Simulation summary

## cadmium titanate (CdTiO3) [Pnma, #62]
r2SCAN+U results
theoretical direct gap Eg^dir: 2.76 eV
expt.: band gap 2.8 eV (powder, diffuse reflectance)

## Zn3InGaS5 [R3m]
HSE06 hybrid DFT results
theoretical direct gap Eg^dir: 2.19 eV